DFT results

Within r2SCAN+rVV10, orthorhombic chromium germanium telluride (CrGeTe3) (Cmc21) is found to have an E_hull of 92 meV per atom, a cohesion energy of 3.27 eV/atom, a DOS at the Fermi level of 0.31 per eV per atom, a Sommerfeld parameter γ from the bare DOS at EF of 3.65 mJ/(mol K²), a ρ_calc of 6.15 g/cc and an energy of formation including the spin-orbit interaction of -0.205 eV/atom. In experiments on CrGeTe3 (trigonal, R-3), the density is 6.091 g/cm³ (293 K, calculated from X-ray cell). The (100) surface of Ni5Ge (C2/m) (3.7 Å film) was studied in PBEsol+DMFT, where its Sommerfeld coefficient equals 106.32 mJ/(mol K²). Within PBEsol+DMFT, a (0 0 1)-oriented tetragonal Ti4CSb2 surface (I4/mmm) (7.0 Å thick film) is found to have a Sommerfeld coefficient of 24.213 mJ/(mol K²). Within r2SCAN, orthorhombic LaBeH5 (Imm2) is found to have an E_hull of 10 meV per atom, a cohesion energy of 3.20 eV/atom, a DOS at the Fermi level of 0.04 per eV per atom, a Sommerfeld parameter γ from the bare DOS at EF of 0.63 mJ/(mol K²) and a ρ_calc of 4.22 g/cc. tetragonal TaNi2Si2 (I4/mmm) was studied in PBEsol+DMFT, where its Sommerfeld coefficient equals 4.860 mJ/(mol K²). hexagonal Fe3InSn2 (P6/mmm) (16 GPa) was studied in PBEsol+DMFT, where its Sommerfeld coefficient equals 157.62 mJ/(mol K²). Within r2SCAN, monoclinic La3IrSn3 (C2/m) is found to have an E_hull of 27 meV per atom, a cohesion energy of 4.98 eV/atom, a DOS at the Fermi level of 0.62 per eV per atom, a Sommerfeld parameter γ from the bare DOS at EF of 10.15 mJ/(mol K²), a ρ_calc of 7.98 g/cc and an energy of formation including the spin-orbit interaction of -0.878 eV/atom. Within r2SCAN, rhombohedral LaYS2 (R3m) is found to have an E_hull of 58 meV per atom, a cohesion energy of 5.79 eV/atom, a DOS at the Fermi level of 0.23 per eV per atom, a Sommerfeld parameter γ from the bare DOS at EF of 2.12 mJ/(mol K²) and a ρ_calc of 5.12 g/cc. monoclinic ZrVMo2N4 (P2/m) (P2/m configuration, 44% heteroatomic pairs) was studied in PBEsol+DMFT, where its Sommerfeld coefficient equals 11.608 mJ/(mol K²). Within PBEsol+DMFT, tetragonal Ru2InSn (P4/mmm) is found to have a Sommerfeld coefficient of 3.944 mJ/(mol K²). Within r2SCAN, La2NiRh3Si4 (P-4m2) is found to have an E_hull of 90 meV per atom, a cohesion energy of 5.71 eV/atom, a DOS at the Fermi level of 0.67 per eV per atom, a Sommerfeld parameter γ from the bare DOS at EF of 15.7 mJ/(mol K²) and a ρ_calc of 7.26 g/cc. tetragonal Ba2Mg (P4/mmm) was studied in r2SCAN, where its E_hull equals 16 meV per atom, its cohesion energy equals 1.96 eV/atom, its DOS at the Fermi level equals 0.96 per eV per atom, its Sommerfeld parameter γ from the bare DOS at EF equals 6.75 mJ/(mol K²) and its ρ_calc equals 3.27 g/cc. Within r2SCAN+U, tetragonal MgMn2F6 (P42/mnm) is found to have a 50 K vibrational entropy of 12.6 J/(mol K), a 100 K vibrational entropy of 53.1 J/(mol K), a 200 K vibrational entropy of 142.2 J/(mol K), a 298 K vibrational entropy of 213.3 J/(mol K), a 600 K vibrational entropy of 357.3 J/(mol K) and a 1000 K vibrational entropy of 468.9 J/(mol K). Within r2SCAN+U, trigonal MnScIrO6 (P-31c) is found to have a 50 K vibrational entropy of 6.3 J/(mol K), a 100 K vibrational entropy of 29.7 J/(mol K), a 200 K vibrational entropy of 93.6 J/(mol K), a 298 K vibrational entropy of 153.9 J/(mol K), a 600 K vibrational entropy of 288.9 J/(mol K) and a 1000 K vibrational entropy of 397.8 J/(mol K). A-site-ordered perovskite TbCu3Fe4O12 was studied in r2SCAN+U, where its CV at 50 K equals 44 J/(mol K), its CV at 100 K equals 140 J/(mol K), its CV at 200 K equals 296 J/(mol K), its CV at 298 K equals 380 J/(mol K), its CV at 600 K equals 464 J/(mol K) and its CV at 1000 K equals 486 J/(mol K). Within r2SCAN+rVV10, C10H14MnN8O2 (P-1) is found to have a CV at 50 K of 102 J/(mol K), a CV at 100 K of 203 J/(mol K), a CV at 200 K of 315 J/(mol K), a CV at 298 K of 385 J/(mol K), a CV at 600 K of 556 J/(mol K) and a CV at 1000 K of 682 J/(mol K). Within r2SCAN, Ni3In:Sb (2 Sb_In per 6 In sites) is found to have a volume change relative to the constituent elements of -15.7 %, an enthalpy of formation of -0.0802 eV/atom and an E(compound) − E(competing phases) of 0.036 eV/atom. Within r2SCAN, tetragonal Mg2Rh5GaP2 (P4/mbm) is found to have an E_hull of 42 meV per atom, a cohesion energy of 4.79 eV/atom, a DOS at the Fermi level of 0.30 per eV per atom, a Sommerfeld parameter γ from the bare DOS at EF of 7.0 mJ/(mol K²) and a ρ_calc of 8.02 g/cc. Within r2SCAN, orthorhombic LaYIr2Ge4 (Immm) is found to have an E_hull of 0.0 meV per atom, a cohesion energy of 5.63 eV/atom, a DOS at the Fermi level of 0.37 per eV per atom, a Sommerfeld parameter γ from the bare DOS at EF of 6.88 mJ/(mol K²), a ρ_calc of 9.53 g/cc and an energy of formation including the spin-orbit interaction of -0.899 eV/atom. Within r2SCAN, Hf2Ta3Si4 (P21/c) is found to have an E_hull of 0.0 meV per atom, a cohesion energy of 6.94 eV/atom, a DOS at the Fermi level of 0.29 per eV per atom, a Sommerfeld parameter γ from the bare DOS at EF of 6.30 mJ/(mol K²), a ρ_calc of 11.5 g/cc and an energy of formation including the spin-orbit interaction of -0.808 eV/atom. Within r2SCAN+U, Cu6NbO8 (F222) is found to have an E_hull of 138 meV per atom, a DOS at the Fermi level of 0.05 per eV per atom, a Sommerfeld parameter γ from the bare DOS at EF of 1.8 mJ/(mol K²) and a ρ_calc of 5.24 g/cc. Within PBEsol+DMFT, ScNi2 (Fd-3m) (-1% uniaxial strain along [001]) is found to have a Sommerfeld coefficient of 4.881 mJ/(mol K²). Within harmonic phonons in HSE06 (as a correction to r2SCAN's, with PBEsol's Born charges), cubic gadolinium hafnate (Gd2Hf2O7) (Fd-3m) is found to have a vibrational contribution to the entropy at T = 298 K at the HSE06 level of 264 J/(mol K), a heat capacity at 298 K in the harmonic approximation (HSE06) of 219 J/(mol K), an upper edge divided by lower edge of the lowest-frequency gap in the HSE06 phonon spectrum (set to 1 without a gap) of 1.1, a maximum HSE06 phonon frequency at Γ (no NAC) of 795 cm-1, a largest imaginary phonon frequency (HSE06, given as negative, 0 if none) of 0 cm-1 and a HSE06 frequency of the softest zone-centre optic mode (negative when imaginary) of 25 cm-1. When Gd2Hf2O7 (Fd-3m) is measured, the heat capacity is 224.2 J/(mol K) (298.15 K, adiabatic calorimetry) and the highest zone-centre phonon is 767 cm⁻¹ (powder, Raman). Within r2SCAN, cubic Rh7Zn (Fm-3m) is found to have an E_hull of 15 meV per atom, a cohesion energy of 5.04 eV/atom, a DOS at the Fermi level of 1.02 per eV per atom, a Sommerfeld parameter γ from the bare DOS at EF of 19.28 mJ/(mol K²) and a ρ_calc of 11.94 g/cc.